Simulation summary

Crystal, Symmetry, System, Functional, Remark, Result, experimental value
Ba₃SbP, P2₁/c, -, DFT-r2SCAN, -, electron-phonon contribution to the band gap temperature coefficient at 300 K (fixed lattice) -0.59 meV/K; fixed-lattice el-ph contribution to ΔEg(ZPR) -123 meV; electron-phonon renormalization of the band gap at 300 K (fixed lattice) -251 meV, -
PrIr2B2, Fddd, -, DFT-r2SCAN, -, ε2^inter(3 eV) 17; ε2^inter(5 eV) 8.5, -
VGaF₆, R3̄, "+2.25% biaxial strain in (0001), no Poisson relaxation", HSE12s, -, min. optical phonon freq. at Γ (imag. as negative) 66.38 cm-1, -
SrPt₅, P6/mmm, -, PBEsol with spin–orbit coupling, -, ħΩ_p 4.1 eV; r.m.s. band velocity at the Fermi level 0.49 ×10⁶ m/s; ħω_ln 9.6 meV; ħω̄_2 12 meV; λ⟨(ħω)²⟩ 45 meV²; λ-weighted median phonon energy 9.9 meV, -
Y₄AgTe₂Se, P2/m, -, r²SCAN+rVV10, -, C_abs/V of a small sphere in water (400–700 nm) 22 μm²/μm³; C_abs/V of a small sphere in water (700–1350 nm) 11 μm²/μm³, -
Sc₂Si₂Se, P6̄m2, (112̄4) face, DFT-r2SCAN, -, WF 3.8 eV, -
orthorhombic Cr₂B, -, +2.4% biaxial strain parallel to (001), HSEsol, -, calculated bandgap 0.0 eV, "unstrained Cr2B (Fddd): band gap = 0 eV (a metal, no gap)"
CsRbZn₂MnTe₄, Ima2, (100) face, r²SCAN+rVV10, may be polar, surface energy 0.8 J/m², -
Rb2MgVF6, Fm-3m, -, r²SCAN+U shifted to the HSE06 gap, -, n∞ 1.50; clamped-ion dielectric permittivity ε(∞) 2.25; real refractive index (589 nm) 1.51; V-number 96; direct absorption onset at α = 1 μm⁻¹ 7.38 eV; calculated onset–gap separation (E_onset − E_gap) 3.04 eV, -
SrCaAs₂, P6̄2m, -, r²SCAN+rVV10 shifted to the HSE06 gap, -, ordinary-ray index of refraction at a wavelength of 589 nm 2.81; refractive index nc at 589 nm 4.16, -
cubic ZnSe(100)/orthorhombic BaSiO₃(001), -, -, r²SCAN+rVV10 with HSE06 band edges, -, valence band step from BaSiO₃ to ZnSe 2.73 eV; conduction band step from BaSiO₃ to ZnSe -1.39 eV, -
Lu₂Ac₃Al₃O₁₂, Ia3̄d, -, DFT-r2SCAN, -, net magnetization 0.0 μ_B/atom, -